1. dimolybdenum phosphide (Mo2P) [P21/m, no. 11]: r2SCAN energy above the hull (EAH) 12 meV atom⁻¹, atomisation energy per atom 5.34 eV atom⁻¹, N(EF) 0.50 per eV per atom, band-structure Sommerfeld coefficient γ_band 3.51 mJ/(mol K²), mass density 8.32 g/cm3
2. Ba2Pd5In4 [Fmmm]: r2SCAN energy above the hull (EAH) 47 meV atom⁻¹, atomisation energy per atom 3.76 eV atom⁻¹, N(EF) 0.43 per eV per atom, band-structure Sommerfeld coefficient γ_band 11.1 mJ/(mol K²), mass density 8.00 g/cm3
3. CuSSbSi [R3m, no. 160]: PET-OMAD-S (machine-learned potential) S_298.15 128.80 J/(mol K)
4. F12Ge5 [P21/c, no. 14]: r²SCAN+rVV10 heat capacity at constant volume (50 K) 102 J/(mol K), heat capacity at constant volume (100 K) 202 J/(mol K), heat capacity at constant volume (200 K) 313 J/(mol K), heat capacity at constant volume (298 K) 362 J/(mol K), heat capacity at constant volume (600 K) 406 J/(mol K), heat capacity at constant volume (1000 K) 416 J/(mol K)
5. LaMnC2 [Amm2]: r2SCAN energy above the hull (EAH) 4 meV atom⁻¹, atomisation energy per atom 5.89 eV atom⁻¹, N(EF) 0.23 per eV per atom, band-structure Sommerfeld coefficient γ_band 2.16 mJ/(mol K²), mass density 6.18 g/cm3
6. monoclinic Pt3Si: r2SCAN lattice vibrational entropy at 50 K 20.4 J/(mol K), lattice vibrational entropy at 100 K 56.4 J/(mol K), lattice vibrational entropy at 200 K 110.4 J/(mol K), lattice vibrational entropy at 298 K 146.4 J/(mol K), lattice vibrational entropy at 600 K 214.0 J/(mol K), lattice vibrational entropy at 1000 K 264.4 J/(mol K)
7. Mg3Pd12W [P4/mmm, no. 123]: r2SCAN energy above the hull (EAH) 15 meV atom⁻¹, atomisation energy per atom 4.27 eV atom⁻¹, N(EF) 0.67 per eV per atom, band-structure Sommerfeld coefficient γ_band 25.3 mJ/(mol K²), mass density 10.53 g/cm3, heat of formation with spin-orbit effects included -0.368 eV atom⁻¹
8. AgNi2Sc3 [P4/mmm, no. 123], ε_biax = -2.4% in the (100) plane: PBEsol+DMFT Sommerfeld constant 10.464 mJ/(mol K²)
9. CdMgP4Si2 [I-4, no. 82]: PBEsol average ε∞ 9.914, coefficient of linear expansion at 300 K averaged over the three principal axes 3.264 ×10⁻⁶ K⁻¹, macroscopic Grüneisen parameter at 300 K 0.463, heat capacity Cp at 300 K 168.80 J/(mol K), S_298.15 199.28 J/(mol K), zero-frequency electronic refractive index (directional average) 3.149
10. cubic Laves phase Ni2Np: r2SCAN energy above the hull (EAH) 0.0 meV atom⁻¹, atomisation energy per atom 4.86 eV atom⁻¹, N(EF) 0.49 per eV per atom, band-structure Sommerfeld coefficient γ_band 3.48 mJ/(mol K²), mass density 13.18 g/cm3, heat of formation with spin-orbit effects included -0.297 eV atom⁻¹
11. Ba4CaIr3O12 [C2/m, no. 12]: r2SCAN energy above the hull (EAH) 2 meV atom⁻¹, atomisation energy per atom 5.39 eV atom⁻¹, N(EF) 0.38 per eV per atom, band-structure Sommerfeld coefficient γ_band 17.8 mJ/(mol K²), mass density 7.66 g/cm3, heat of formation with spin-orbit effects included -2.121 eV atom⁻¹
12. scandium aluminate (ScAlO3) [R3c, no. 161]: r2SCAN lowest zone-centre optic mode frequency (negative when imaginary) 244.2 cm⁻¹, coefficient of linear expansion at 300 K averaged over the three principal axes 5.230 ×10⁻⁶ K⁻¹, macroscopic Grüneisen parameter at 300 K 0.987, heat capacity Cp at 300 K 87.60 J/(mol K), S_298.15 66.25 J/(mol K); vs experimental value: ScAlO3 (Pnma): linear thermal expansion coefficient 9 10⁻⁶/K (283 to 1373 K, high-temperature X-ray powder diffraction)